[PET-MAD, harmonic, at constant volume, on a structure that the potential relaxed and DFT didn't] Zn2Sb2S5 [Cmc21]: harmonic heat capacity at 298 K by a learned potential = 207.9 J/(mol K)
[r²SCAN] α-pentatantalum trisilicide (Ta5Si3) [I4/mcm]: energy above hull = 53 meV/atom, cohesive energy = 7.34 eV/atom, states at Fermi level = 0.42 per eV per atom, unenhanced Sommerfeld coefficient = 7.84 mJ/(mol K²), density = 13.01 g/cm³, formation energy with spin-orbit coupling = -0.632 eV/atom [lab value: density 13.06 g/cm³ (X-ray), formation enthalpy -76 kcal/mol (298 K)]
[r2SCAN+U] LuO3V [Pnma]: vibrational entropy (50 K) = 6.5 J/(mol K), vibrational entropy (100 K) = 23.5 J/(mol K), vibrational entropy (200 K) = 61.0 J/(mol K), vibrational entropy (298 K) = 95.5 J/(mol K), vibrational entropy (600 K) = 170.5 J/(mol K), vibrational entropy (1000 K) = 231.5 J/(mol K) [lab value: standard entropy 94.8 J/(mol K) (298 K)]
[r2SCAN, harmonic] cubic Laves phase yttrium dialuminide (YAl2): ratio of the lowest phonon gap's upper edge to its lower (1 if there is no gap) by r2SCAN = 1.07, zero-point energy by r2SCAN = 38.9 meV per atom, vibrational entropy at 298 K by r2SCAN = 82.2 J/(mol K)
[r²SCAN] B4CaFe [Cmmm]: energy above hull = 51 meV/atom, cohesive energy = 5.60 eV/atom, states at Fermi level = 0.04 per eV per atom, unenhanced Sommerfeld coefficient = 0.54 mJ/(mol K²), density = 4.09 g/cm³
[PBEsol+DMFT] CoFe2Ir7Ni2 [Cmmm], superlattice with a 1 + 1 repeat: electronic heat capacity coefficient γ = 61.12 mJ/(mol K²)
[r²SCAN] Sc2Se2S [C2/m]: volume at 300 K = 23.46 Å³/atom, density at 300 K = 3.96 g/cm³, static bulk modulus = 55 GPa, bulk modulus at 0 K = 54 GPa, bulk modulus at 300 K = 52 GPa, heat capacity at constant pressure at 300 K = 117.5 J/(mol K)
[PBEsol] alpha-B [R-3m], at 7.5 GPa: lowest optical phonon at the zone centre (negative if imaginary) = 488.6 cm⁻¹, mean linear thermal expansion coefficient at 300 K = 2.867 10⁻⁶/K, thermal expansion coefficient across the c axis at 300 K = 3.053 10⁻⁶/K, thermal expansion coefficient along the c axis at 300 K = 2.494 10⁻⁶/K, mean Grüneisen parameter at 300 K = 0.843, heat capacity at constant pressure at 300 K = 10.52 J/(mol K) [lab value: B (beta, R-3m) at ambient pressure: heat capacity 2.646 cal/(mol K) (298 K); B (phase not stated) at ambient pressure: linear thermal expansion coefficient 5 10⁻⁶/K (296 K, boron fibre, density 2.4 g/cm3), linear thermal expansion coefficient 4.8 10⁻⁶/K (polycrystal, 298 to 573 K); B (β, rhombohedral, R-3m) at ambient pressure: Grüneisen parameter 1 (high-temperature value, thermal expansion)]
[r²SCAN] Ag4LaMg3 [R-3m]: energy above hull = 53 meV/atom, cohesive energy = 2.77 eV/atom, states at Fermi level = 0.62 per eV per atom, unenhanced Sommerfeld coefficient = 11.68 mJ/(mol K²), density = 6.24 g/cm³
[r²SCAN] As4CuPdSr2 [Amm2]: energy above hull = 23 meV/atom, cohesive energy = 3.67 eV/atom, states at Fermi level = 0.41 per eV per atom, unenhanced Sommerfeld coefficient = 7.76 mJ/(mol K²), density = 6.19 g/cm³
[r²SCAN] Mg2O8Sn3 [P6_3mc]: vibrational entropy (50 K) = 12 J/(mol K), vibrational entropy (100 K) = 48 J/(mol K), vibrational entropy (200 K) = 138 J/(mol K), vibrational entropy (298 K) = 222 J/(mol K), vibrational entropy (600 K) = 415 J/(mol K), vibrational entropy (1000 K) = 572 J/(mol K)
[PBEsol+DMFT] AlIrLiNb(110) [F-43m], thickness t = 4.3 Å: electronic heat capacity coefficient γ = 11.540 mJ/(mol K²)
[r²SCAN] Cu2ErGe2 [I4/mmm]: energy above hull = 0.0 meV/atom, states at Fermi level = 0.20 per eV per atom, unenhanced Sommerfeld coefficient = 2.35 mJ/(mol K²), density = 8.91 g/cm³
[r²SCAN] OPt2S [Fmmm]: mean linear thermal expansion coefficient at 300 K = 4.700 10⁻⁶/K, mean Grüneisen parameter at 300 K = 0.955, heat capacity at constant pressure at 300 K = 83.64 J/(mol K), entropy at 298.15 K = 103.92 J/(mol K)
[PET-MAD, harmonic, on a structure that the potential relaxed and DFT didn't] HfSn3 [Cmmm]: ratio of the lowest phonon gap's upper edge to its lower (1 if there is no gap) by a learned potential = 1, zero-point energy by a learned potential = 20.5 meV per atom, vibrational entropy at 298 K by a learned potential = 171.6 J/(mol K)
[PBEsol+DMFT] Ca3O7V2 [I4/mmm]: electronic heat capacity coefficient γ = 13.96 mJ/(mol K²)
[r2SCAN+U] majindeite (Mg2Mo3O8): volume at 300 K = 11.08 Å³/atom, density at 300 K = 5.36 g/cm³, static bulk modulus = 174 GPa, bulk modulus at 0 K = 169 GPa, bulk modulus at 300 K = 168 GPa, heat capacity at constant pressure at 300 K = 234 J/(mol K) [lab value: volume 10.93 Å³/atom (293 K, diffraction)]
[r²SCAN] CuPt-ordered AlAs2Ga: vibrational entropy (50 K) = 11.2 J/(mol K), vibrational entropy (100 K) = 36.8 J/(mol K), vibrational entropy (200 K) = 83.2 J/(mol K), vibrational entropy (298 K) = 117.6 J/(mol K), vibrational entropy (600 K) = 183.6 J/(mol K), vibrational entropy (1000 K) = 233.6 J/(mol K)
[PBEsol+DMFT] NiP3Si2 [Imm2]: electronic heat capacity coefficient γ = 3.918 mJ/(mol K²)
[PET-OMAD-S (machine-learned potential)] B2C2Sr [I4/mcm]: lowest optical phonon at the zone centre (negative if imaginary) = 146.0 cm⁻¹, mean linear thermal expansion coefficient at 300 K = 4.365 10⁻⁶/K, thermal expansion coefficient across the c axis at 300 K = 2.269 10⁻⁶/K, thermal expansion coefficient along the c axis at 300 K = 8.557 10⁻⁶/K, mean Grüneisen parameter at 300 K = 0.720, heat capacity at constant pressure at 300 K = 71.15 J/(mol K)
[PBEsol+DMFT] FeMn2Ni [I-4m2]: electronic heat capacity coefficient γ = 45.76 mJ/(mol K²)
[PBEsol+DMFT] Co4Fe4Ga4NbTa3 [P-43m], under an applied pressure of 6 GPa: electronic heat capacity coefficient γ = 88.48 mJ/(mol K²)
[r²SCAN] Ag3AuO2 [R-3m]: isochoric heat capacity (50 K) = 70.8 J/(mol K), isochoric heat capacity (100 K) = 91.2 J/(mol K), isochoric heat capacity (200 K) = 115.2 J/(mol K), isochoric heat capacity (298 K) = 129.0 J/(mol K), isochoric heat capacity (600 K) = 143.4 J/(mol K), isochoric heat capacity (1000 K) = 147.6 J/(mol K)
[PBEsol+DMFT] YCu2O4 [I41/a]: electronic heat capacity coefficient γ = 18.998 mJ/(mol K²)
[r²SCAN] Au2Pd5V [I4/mmm]: energy above hull = 0.0 meV/atom, cohesive energy = 4.20 eV/atom, states at Fermi level = 0.54 per eV per atom, unenhanced Sommerfeld coefficient = 10.16 mJ/(mol K²), density = 13.19 g/cm³, formation energy with spin-orbit coupling = -0.204 eV/atom
[r2SCAN, harmonic, at constant volume] N2TiV [R-3m]: harmonic heat capacity at 298 K by r2SCAN = 73.2 J/(mol K)
[PBEsol+DMFT] CrCo3 [I4/mmm]: electronic heat capacity coefficient γ = 27.116 mJ/(mol K²)
[r²SCAN] CoMoZn2 [P4mm]: energy above hull = 67 meV/atom, cohesive energy = 3.31 eV/atom, states at Fermi level = 0.29 per eV per atom, unenhanced Sommerfeld coefficient = 2.76 mJ/(mol K²), density = 8.90 g/cm³
[r2SCAN+rVV10] MgTe [F-43m]: isochoric heat capacity (50 K) = 18.6 J/(mol K), isochoric heat capacity (100 K) = 32.0 J/(mol K), isochoric heat capacity (200 K) = 43.6 J/(mol K), isochoric heat capacity (298 K) = 46.8 J/(mol K), isochoric heat capacity (600 K) = 49.0 J/(mol K), isochoric heat capacity (1000 K) = 49.6 J/(mol K)
[r²SCAN] Ta5TiW2 [I4/mmm]: energy above hull = 38 meV/atom, cohesive energy = 7.57 eV/atom, states at Fermi level = 1.18 per eV per atom, unenhanced Sommerfeld coefficient = 22.16 mJ/(mol K²), density = 15.82 g/cm³, formation energy with spin-orbit coupling = -0.025 eV/atom
[r²SCAN] Ba3CrN3 [Cmcm]: energy above hull = 125 meV/atom, cohesive energy = 4.24 eV/atom, states at Fermi level = 0.37 per eV per atom, unenhanced Sommerfeld coefficient = 6.09 mJ/(mol K²), density = 5.71 g/cm³
[r²SCAN] Mg2Sr [Fd-3m]: energy above hull = 0.0 meV/atom, cohesive energy = 1.85 eV/atom, states at Fermi level = 0.79 per eV per atom, unenhanced Sommerfeld coefficient = 5.58 mJ/(mol K²), density = 2.40 g/cm³